Computed values

Crystal  Space group  lab value  Method  Result
CaNpF6  #225  -  r2SCAN shifted to the HSE06 gap  refractive index at long wavelengths 1.38; electronic permittivity 1.91; refractive index at 589 nm 1.39; Abbe number 76; onset of direct absorption at 1 per μm 7.90 eV; theoretical onset above band gap 3.66 eV
KEuPS4  #11  -  r2SCAN+rVV10 shifted to the HSE06 gap  refractive index at long wavelengths 2.10; electronic permittivity 4.40; refractive index at 589 nm 2.24; birefringence at long wavelengths 0.083; birefringence at 589 nm 0.141; onset of direct absorption at 1 per μm 2.31 eV
InV3O8  #1  -  r2SCAN+U shifted to the HSE06 gap  refractive index at long wavelengths 2.30; electronic permittivity 5.31; refractive index at 589 nm 2.50; birefringence at long wavelengths 0.228; birefringence at 589 nm 0.333; onset of direct absorption at 1 per μm 2.46 eV
ZnNiGaO4  #15  -  r2SCAN+U shifted to the HSE06 gap  refractive index at long wavelengths 2.27; electronic permittivity 5.15; refractive index at 589 nm 2.64; birefringence at long wavelengths 0.218; birefringence at 589 nm 0.197; onset of direct absorption at 1 per μm 2.22 eV
Tl2ThU3O12  #166  -  r2SCAN shifted to the HSE06 gap + SOC  refractive index at long wavelengths 1.97; electronic permittivity 3.90; refractive index at 589 nm 2.04; birefringence at long wavelengths 0.010; birefringence at 589 nm 0.004; Abbe number 21
C12H13O9Rb  #2  -  r2SCAN+rVV10 shifted to the HSE06 gap  refractive index at long wavelengths 1.64; electronic permittivity 2.70; refractive index at 589 nm 1.66; birefringence at long wavelengths 0.051; birefringence at 589 nm 0.052; Abbe number 53
C15H8Br2O3  #2  -  r2SCAN+rVV10 shifted to the HSE06 gap  refractive index at long wavelengths 1.93; electronic permittivity 3.71; refractive index at 589 nm 2.06; birefringence at long wavelengths 0.691; birefringence at 589 nm 0.909; onset of direct absorption at 1 per μm 3.08 eV
Ac2CdOsO8  #2  -  r2SCAN shifted to the HSE06 gap  refractive index at long wavelengths 2.72; electronic permittivity 7.42; refractive index at 589 nm 3.63; birefringence at long wavelengths 0.232; birefringence at 589 nm 0.860; onset of direct absorption at 1 per μm 1.93 eV
epsilon-Fe2O3  -  Fe2O3 (R-3c): electronic permittivity 6.7 (single crystal, along c, infrared reflectivity); Fe2O3 (hematite, R-3c): refractive index 2.988, size of the birefringence 0.28 (at 589 nm, approximate)  r2SCAN+U shifted to the HSE06 gap  refractive index at long wavelengths 2.27; electronic permittivity 5.17; refractive index at 589 nm 2.40; birefringence at long wavelengths 0.037; birefringence at 589 nm 0.042; Abbe number 13
Na2SrOsCl8  #10  -  r2SCAN+rVV10 shifted to the HSE06 gap  refractive index at long wavelengths 1.83; electronic permittivity 3.37; refractive index at 589 nm 1.91; birefringence at long wavelengths 0.088; birefringence at 589 nm 0.150; onset of direct absorption at 1 per μm 1.96 eV
Cs2GeTe3O12  R-3m  -  r2SCAN shifted to the HSE06 gap  refractive index at long wavelengths 1.89; electronic permittivity 3.59; refractive index at 589 nm 1.94; birefringence at long wavelengths 0.043; birefringence at 589 nm 0.044; onset of direct absorption at 1 per μm 3.23 eV
TlMgF3  #221  -  r2SCAN shifted to the HSE06 gap  refractive index at long wavelengths 1.77; electronic permittivity 3.14; refractive index at 589 nm 1.80; Abbe number 34; onset of direct absorption at 1 per μm 5.37 eV; theoretical onset above band gap 0.13 eV
KCr(C2O4)2·2H2O  #12  -  r2SCAN+U shifted to the HSE06 gap  refractive index at long wavelengths 1.59; electronic permittivity 2.52; refractive index at 589 nm 1.61; birefringence at long wavelengths 0.317; birefringence at 589 nm 0.342; Abbe number 42
Tl4CaPu3O12  #229  -  r2SCAN shifted to the HSE06 gap  refractive index at long wavelengths 2.52; electronic permittivity 6.38; refractive index at 589 nm 3.61; onset of direct absorption at 1 per μm 2.08 eV; theoretical onset above band gap 0.11 eV; onset of direct absorption at 10 per μm 2.11 eV
Cs3Rb2Cl3F2  I4/mmm  -  r2SCAN+rVV10 shifted to the HSE06 gap  refractive index at long wavelengths 1.53; electronic permittivity 2.34; refractive index at 589 nm 1.55; birefringence at long wavelengths 0.005; birefringence at 589 nm 0.005; Abbe number 50